First-principles data

crystal; space group; system; method; remark; result; expt.
Sc2PdAuAg2; Amm2; -; r2SCAN; -; "density 9.352 g/cm³; mean distance to the nearest neighbour 2.836 Å; mean distance from Au to its 10 nearest neighbours 2.888 Å; mean distance from Pd to its 10 nearest neighbours 2.886 Å"; -
non-crystalline 60.3HfO2·25.4TiO2·5.8Al2O3·8.5SiO2; -; -; r2SCAN+rVV10; a learned potential made the glass; density 7.05 g/cm³; -
HgWO4; #15; -; HSE06; -; "density 8.296 g/cm³; mean distance to the nearest neighbour 1.875 Å; lattice constant a 6.823 Å; lattice constant b 13.70 Å; lattice constant c 4.874 Å; β of the conventional cell 128.0 °"; density 9.212 g/cm³ (monoclinic), a = 11.361, b = 6.013, c = 5.148 Å (neutron powder diffraction, on the paper's own axes)
LaGd2In; P4/mmm; -; PBEsol; not the ground state; "density 8.071 g/cm³; mean distance to the nearest neighbour 3.329 Å; lattice constant a 3.593 Å; lattice constant c 9.058 Å; mean distance from the Gd site to its 13 nearest neighbours 3.514 Å"; -
a-Co41Ta20Fe15B24; -; -; r2SCAN; a learned potential made the glass; density 10.8 g/cm³; -
Zn3InN3; #115; -; r2SCAN; -; "density 6.54 g/cm³; energy above competing phases 7 meV/atom; cohesive energy 3.07 eV/atom; states at Fermi level 0.00 per eV per atom"; -
a-Zr67Ni26Al7; -; -; r2SCAN; a learned potential made the glass; "density 6.761 g/cm³; mean coordination 12.377; mean bond length 3.022 Å; formation energy -0.191 eV/atom"; -
Zr2PdAuGa2; #156; ordered P3m1 structure with 50% unlike-atom pairs; PBEsol; -; "density 10.04 g/cm³; mean distance to the nearest neighbour 2.690 Å"; -
Ge3N4; P31c; -; r2SCAN; -; "density 5.20 g/cm³; energy above competing phases -130 meV/atom; cohesive energy 4.53 eV/atom"; density 5.25 g/cm³ (α)
non-crystalline Si0.62Al0.38O1.431N0.253; -; -; r2SCAN+rVV10; "a learned potential made the glass; the cells have voids"; density 2.67 g/cm³; -
BiMoO3; P1; -; r2SCAN+rVV10; -; "density 7.62 g/cm³; energy above competing phases 55 meV/atom; cohesive energy 5.15 eV/atom; states at Fermi level 0.20 per eV per atom"; -
CsCrP2Se7; C2; -; r2SCAN+rVV10; -; density 4.23 g/cm³; -